First-principles data

1. pseudobrookite Ga2TiO5, (023) face: r²SCAN specific surface energy 0.98 J/m2
2. Ti0.5Hf0.5S3 in P21/m, random mixed crystal: HSE calculated E_g^SOC 1.46 eV, calculated direct band gap 1.50 eV, calculated bandgap bowing coefficient b 0.27 eV
3. monoclinic lanthanum disulfide: r²SCAN+rVV10 formation energy -2.18 eV atom⁻¹; vs experiment: LaS2 (phase not stated): formation enthalpy -145 kcal/mol (298 K)
4. ordered Cs1.5Rb0.5ThTe3 in C2/m: r²SCAN+rVV10 calculated minimum direct band gap with spin-orbit coupling 1.32 eV
5. In2Ga2NSb3 in P3m1: PET-MAD-S 1.6 (machine-learned potential) min. optical phonon freq. at Γ (imag. as negative) 33.70 cm-1
6. Al2Ga4SbPAs4 in Cm: GGA-PBEsol calculated bandgap 0.58 eV
7. Tl2SnCl6 in Fm-3m: r²SCAN CBM effective mass 0.48 m_0
8. RbNbO3 in R-3: r²SCAN shear modulus 35 GPa, elastic modulus (E) 90 GPa
9. titanite-type CaGe2O5 in C2/c, neutral O vacancy, site 8f at 0.19 0.44 0.93, O-rich: r²SCAN E_f (unrelaxed) 4.77 eV, change in total magnetic moment 0.0 Bohr magnetons
10. ZnIn2Se2S2 in P1: r²SCAN+rVV10 shifted to the HSE06 gap principal index of refraction at λ = 589 nm with vibration direction 58° from c 2.67, real part of the refractive index at 589 nm with the electric field 6° off the a axis 2.71, refractive index at 589 nm for light polarized at 31° to b 2.77
11. ordered In0.875Al0.125P in F-43m: TASK harmonic average of the effective mass of holes over crystal directions 0.251 m_0
12. YZnGaO4 in C2/c: r²SCAN net magnetization 0.00 μ_B/atom
13. Mg3B7O13F boracite: r²SCAN (remark: signs depend on the cell's orientation) Pockels coefficient r33 1.19 pm/V, Pockels coefficient r51 -0.15 pm/V, Pockels coefficient r22 0.10 pm/V, Pockels coefficient r13 0.04 pm/V
14. Co3F8·2H2O in P-1: r²SCAN+U formation energy -1.82 eV atom⁻¹
15. LuAl in Pm-3m, uniaxially strained by +1.6% along [001]: r²SCAN (remark: doubtful: the differences between the cells may be largely numerical noise or rounding) min. optical phonon freq. at Γ (imag. as negative) 228.4 cm-1
16. ordered Mg0.25Hg0.75Te in I-42m: r²SCAN+rVV10 mean Bader charge on magnesium atoms 1.59 e, mean Bader charge on mercury atoms 0.18 e, mean Bader charge on tellurium atoms -0.54 e
17. Mg6Bi2PN in Fm-3m, (111) face, outermost layer a half-occupied layer of P, subsurface Bi, from the bulk band edges: r²SCAN surface ionisation energy 5.46 eV
18. Hf2TiSe6 in P-31m, 2D slab, layer count 1: rVV10 cleaving energy 0.40 J/m2
19. Y4C3 in I-43d: r²SCAN+SOC split-off energy Δ_so 0.022 eV, VB spin splitting 0.00 meV, energy separation of the spin-split conduction bands 1 meV
20. SrMg8Ga4 in I4/mmm: r²SCAN unsigned quadrupole coupling constant (QCC) of Ga 15.6 MHz, frequency of the uppermost Ga NQR line 8.17 MHz
21. Cd3SeS2 in Fdd2, F replacing Se: HSE (+/0) level relative to the valence band maximum 1.87 eV, (+/0) level's depth below the conduction band minimum 0.02 eV
22. CrNi2Pd in P4/mmm: r²SCAN mean imaginary part of the interband dielectric function from 800 to 2500 nm 42
23. Sc2TiZnN in P4/mmm, uniaxially strained by -4.5% along [001]: PBEsol+DMFT largest lasting magnetic moment of any d shell in the paramagnetic regime 0.280 Bohr magnetons, largest unscreened (instantaneous) d-shell local moment 1.611 Bohr magnetons, m*/m_band 1.162
24. Ti2Ru2Si in P3m1: r²SCAN formation energy -0.85 eV atom⁻¹
25. Fe6ZnGe in P4/mmm: PBEsol+DMFT largest lasting magnetic moment of any d shell in the paramagnetic regime 1.865 Bohr magnetons, largest unscreened (instantaneous) d-shell local moment 2.355 Bohr magnetons
26. magnesium sulfate in I-4: r²SCAN unsigned quadrupole coupling constant (QCC) of S 0.476 MHz, frequency of the uppermost S NQR line 0.238 MHz, principal EFG component V_zz at the O site 14.1 ×10²¹ V/m², O-site field-gradient asymmetry parameter 0.06, unsigned quadrupole coupling constant (QCC) of O 8.72 MHz, frequency of the uppermost O NQR line 2.61 MHz; vs experiment: MgSO4 (Cmcm): quadrupole coupling 2.14 MHz (for S, for ³³S, by solid-state NMR)
27. LaZnSn in P-6m2: r²SCAN ρλ figure of merit along the worst transport axis 98.2 ×10⁻¹⁶ Ω m²
28. tetragonal scheelite BiVO4 in I41/a, Bi on V's site: r²SCAN with HSE06 band edges (remark: further charges may be stable) (0/2-) level relative to the valence band maximum 1.61 eV, (0/2-) level's depth below the conduction band minimum 1.68 eV
29. amorphous Hf61Ti39 oxide: r²SCAN+rVV10 (remark: a learned potential made the glass; this method failed its lab check; its conductivities tend to be low) Allen-Feldman thermal conductivity at 300 K 0.889 W m⁻¹ K⁻¹, D_th at 300 K 0.341 mm²/s
30. Ag2HgGeSe2S2 in C2: r²SCAN+rVV10 and r²SCAN (remark: signs depend on the cell's orientation) piezoelectric charge coefficient d34 -21.4 pC/N, piezoelectric charge coefficient d36 23.9 pC/N
31. Ge (110) [Fd-3m] covered by SrF2 (110) [Fm-3m], fit 2: r²SCAN+rVV10 with HSE06 band edges valence band lineup (film measured from the substrate) -6.90 eV, conduction band lineup (film measured from the substrate) 1.50 eV
32. CaFe2Al in Pmma: r²SCAN saturation magnetisation μ_0M_s 0.74 T, Fermi-level spin polarization -22 %